| formula | symmetry | case | experiment | method | V/N [A^3/atom] |
|---|---|---|---|---|---|
| MoNi2 | P6/mmm | - | - | LAK | 13 |
| BeZn2Te3 | Cmc2_1 | - | - | r2SCAN+D3(BJ)-ATM | 26 |
| AgS2 | P2/c | - | - | r2SCAN | 21 |
| scheelite-type BaWO4 | I4_1/a | -3.6% uniaxial strain along [001] | - | mBEEF | 17 |
| ordered Ga0.5Al0.5As | P2_1/m | - | - | PBEsol | 23 |
| L21 TiCo2Al | - | +3% uniaxial strain along [001] | - | PBEsol | 12 |
| Nd6Y6B5I49 | C2 | - | - | r2SCAN | 48 |
| La2NiGeO6 | R-3 | - | - | r2SCAN+U | 12 |
| NbP2 | C2/m | - | - | r2SCAN | 16 |
| K3Pb2TaS6 | C2/m | - | - | r2SCAN+rVV10 | 26 |
| La4Pt3Cu | Pm | - | - | r2SCAN | 25 |
| C15H14N2O5W | P21 | - | - | r2SCAN+rVV10 | 11 |
| SrGaAlSe4 | P4/nbm | - | - | PBEsol | 26 |
| C6H3I2NO3 | P-1 | - | volume 14.42 Å³/atom (120 K, diffraction) | rVV10 | 14 |
| La3Ag3Bi4 | I-43d | - | - | r2SCAN+rVV10 | 28 |
| LiAlO2 | R-3m | - | LiAlO2 (P41212): volume 10.52 Å³/atom (diffraction) | rigid-ion Morse (force field) | 10 |
| CrRh5Pt2 | I4/mmm | - | - | r2SCAN | 14 |
| Ta3Mo4Re | P4/mmm | - | - | r2SCAN | 16 |
| NaSeO4 | P-1 | - | - | MACE-MPA-0+D3(BJ) (machine-learned potential) | 14 |
| AuInGeSe2S2 | C2 | +1.6% uniaxial strain along [100] | - | HSE06 | 25 |
| Ba3La3YTe8 | R-3m | - | - | r2SCAN+rVV10 | 39 |
| NH4I3 | Pnma | - | - | r2SCAN+rVV10 | 21 |
| Na2BrI | P4/mmm | P2/m order with 67% unlike pairs | - | PBEsol | 30 |
| Hf2AlC MAX phase | P63/mmc | - | - | r2SCAN | 17 |
| NaCa2SbBr8 | P2/m | - | - | r2SCAN+rVV10 | 32 |
| Ir2Rh2Cu | Cm | at 20 GPa | - | r2SCAN | 13 |
| ordered Ge0.5Sn0.5STe | P-3m1 | - | - | LDA | 24 |
| Ti2Pd2InBi | I-42d | - | - | r2SCAN | 20 |
| Nb2V5 | P6/mmm | - | - | r2SCAN | 15 |
| Ca2LaTaO6 | C2/m | - | - | HSE06 | 14 |
| BaSrYNbO6 | F-43m | - | - | r2SCAN | 15 |
| BeZnSi2SbP3 | P1 | - | - | LC-ωPBE | 19 |